Calculated properties

Within DFT (LDA), BaLu2ZnO5 (space group No. 62) (compare: mixture) is found to have a volume in LDA of 12.62 Å³ per atom and a formation energy in LDA of -3.215 eV per atom.
La2SeS2 (space group No. 164) (compare: structure) was studied in DFT (LDA), where its volume in LDA equals 26.21 Å³ per atom and its formation energy in LDA equals -2.171 eV per atom.
Within DFT (LDA), SrCoSi3 (space group No. 107) (compare: mixture) is found to have a volume in LDA of 16.02 Å³ per atom and a formation energy in LDA of -0.547 eV per atom.
Within DFT (LDA), YPtIn2 (space group Cmcm) (compare: elements) is found to have a volume in LDA of 20.82 Å³ per atom and a formation energy in LDA of -0.831 eV per atom.
Within DFT (LDA), LiPdF2 (space group R-3m) (compare: mixture) is found to have a volume in LDA of 9.92 Å³ per atom and a formation energy in LDA of -2.089 eV per atom.
Within DFT (LDA), OsGe4P4 (space group No. 1) (compare: mixture) is found to have a volume in LDA of 17.63 Å³ per atom and a formation energy in LDA of -0.216 eV per atom.
Ti3B2C2 (space group No. 166) (compare: mixture) was studied in DFT (LDA), where its volume in LDA equals 9.05 Å³ per atom and its formation energy in LDA equals -1.020 eV per atom.
Within DFT (LDA), Sc2ZrIn (space group No. 123) (compare: mixture) is found to have a volume in LDA of 20.89 Å³ per atom, a formation energy in LDA of -0.324 eV per atom and a largest moment on an atom in LDA of 0.00 μB.
NiAs-type PdSb (compare: mixture) was studied in DFT (LDA), where its volume in LDA equals 19.69 Å³ per atom and its formation energy in LDA equals -0.464 eV per atom. When it is measured, the volume is 20.10 Å³/atom (diffraction).
Ni7In2Si8O26 (space group No. 1) (compare: mixture) was studied in DFT (LDA), where its volume in LDA equals 9.76 Å³ per atom, its formation energy in LDA equals -2.138 eV per atom and its largest moment on an atom in LDA equals 1.53 μB.